Computed values

trigonal Ba2Ta3O9 (P-3m1, #164) by r2SCAN meta-GGA -> shear modulus 120 GPa, E-modulus 302 GPa
tetragonal CrTaO4 (I4_1md, #109) by r2SCAN+U -> shear modulus 115 GPa, E-modulus 296 GPa; vs measured: CrTaO4 (alloy, P42/mnm): shear modulus = 107 GPa, Young's modulus = 268 GPa